Simulation summary

ScZr₂Ni₄Si₄ (space group Immm, No. 71) was studied in r2SCAN meta-GGA, where its PDOS(E_F) of scandium 3d orbitals per eV per atom of Sc equals 0.94, its PDOS(E_F) of zirconium 4d orbitals per eV per atom of Zr equals 0.50, its PDOS(E_F) of nickel 3d orbitals per eV per atom of Ni equals 0.71 and its PDOS(E_F) of silicon 3p orbitals per eV per atom of Si equals 0.28.
Within r2SCAN+rVV10, Ca₂Bi₁₀O₁₇ (space group Cm, No. 8) is found to have a calculated band gap of 2.23 eV.
Within HSE06 hybrid DFT, MnFeSb₆ (space group C2/m, No. 12) is found to have a calculated band gap of 0.00 eV.
ordered Zr₀.₅Ti₀.₅O₂ (space group Pca2₁, No. 29) was studied in HSE06 hybrid DFT, where its calculated direct gap E_g^dir equals 4.64 eV and its calculated band gap in the presence of spin-orbit coupling equals 4.64 eV. Experiment gives Zr0.5Ti0.5O2 (alloy, Pbcn) a band gap of 3.65 eV (diffuse reflectance at room temperature).
Ru2Si on Si(110), with segregated Se was studied in r2SCAN with HSE06 band edges (remark: this method failed its lab check), where its φ_Bn equals 0.27 eV and its φ_Bp equals 0.85 eV.
Sc₅PdCu₄ (space group P4/mmm, No. 123) was studied in r2SCAN meta-GGA, where its V_zz(Pd) equals -1.89 ×10²¹ V/m², its Pd quadrupolar asymmetry parameter η_Q equals 0.00, its magnitude of C_Q(Pd) equals 30.2 MHz and its highest NQR transition frequency for Pd equals 9.06 MHz.
Ru₂MoGa (space group Fm3̄m, No. 225) was studied in r2SCAN meta-GGA, where its magnetic moment equals 0.00 Bohr magnetons per atom.
Within r2SCAN+rVV10, Y₂PoSe₂ (space group Immm, No. 71) is found to have a distance between the nearest yttrium and selenium atoms of 2.83 angstrom and a distance between the nearest yttrium and polonium atoms of 3.12 angstrom.